DFT (r2SCAN) run on α-Si3N4 finished: a-axis lattice thermal conductivity at 300 K (r2SCAN, phonon BTE) = 139.73 W/m·K, b-axis κ_l at T = 300 K obtained by solving the BTE with the r²SCAN functional = 139.73 W/m·K, phonon thermal conductivity along the c axis at 300 K from r2SCAN Boltzmann transport calculations = 183.24 W/m·K, phonon MFP at 50% of cumulative κ_L at 300 K from the Boltzmann transport equation with r2SCAN = 665.1 nm, isotope-pure κ_ph at T = 300 K, averaged over directions (BTE, r2SCAN) = 158.21 W/m·K, Γ_4ph/Γ_total of heat-carrying phonons at 300 K (r2SCAN, BTE) = 1.4 % [experiment: thermal conductivity 59 W/(m K) (300 K)]
DFT (r2SCAN) run on Zn3InAlO6 [R3m] finished: a-axis lattice thermal conductivity at 300 K (r2SCAN, phonon BTE) = 30.55 W/m·K, b-axis κ_l at T = 300 K obtained by solving the BTE with the r²SCAN functional = 30.55 W/m·K, phonon thermal conductivity along the c axis at 300 K from r2SCAN Boltzmann transport calculations = 15.01 W/m·K, phonon MFP at 50% of cumulative κ_L at 300 K from the Boltzmann transport equation with r2SCAN = 129.1 nm, isotope-pure κ_ph at T = 300 K, averaged over directions (BTE, r2SCAN) = 26.54 W/m·K, Γ_4ph/Γ_total of heat-carrying phonons at 300 K (r2SCAN, BTE) = 7.4 %
r2SCAN+rVV10 run on Th2Se5 [Pbcn] finished: a-axis lattice thermal conductivity at 300 K (r2SCAN, phonon BTE) = 1.71 W/m·K, b-axis κ_l at T = 300 K obtained by solving the BTE with the r²SCAN functional = 1.35 W/m·K, phonon thermal conductivity along the c axis at 300 K from r2SCAN Boltzmann transport calculations = 1.66 W/m·K, phonon MFP at 50% of cumulative κ_L at 300 K from the Boltzmann transport equation with r2SCAN = 20.8 nm, isotope-pure κ_ph at T = 300 K, averaged over directions (BTE, r2SCAN) = 1.60 W/m·K, Γ_4ph/Γ_total of heat-carrying phonons at 300 K (r2SCAN, BTE) = 5.8 %
r2SCAN+rVV10 run on Al2SiO5 [Pnnm] finished: a-axis lattice thermal conductivity at 300 K (r2SCAN, phonon BTE) = 8.10 W/m·K, b-axis κ_l at T = 300 K obtained by solving the BTE with the r²SCAN functional = 14.65 W/m·K, phonon thermal conductivity along the c axis at 300 K from r2SCAN Boltzmann transport calculations = 16.31 W/m·K, phonon MFP at 50% of cumulative κ_L at 300 K from the Boltzmann transport equation with r2SCAN = 56.8 nm, isotope-pure κ_ph at T = 300 K, averaged over directions (BTE, r2SCAN) = 13.08 W/m·K, Γ_4ph/Γ_total of heat-carrying phonons at 300 K (r2SCAN, BTE) = 7.5 % [experiment: thermal conductivity 7.57 W/(m K) (andalusite, 298 K, natural)]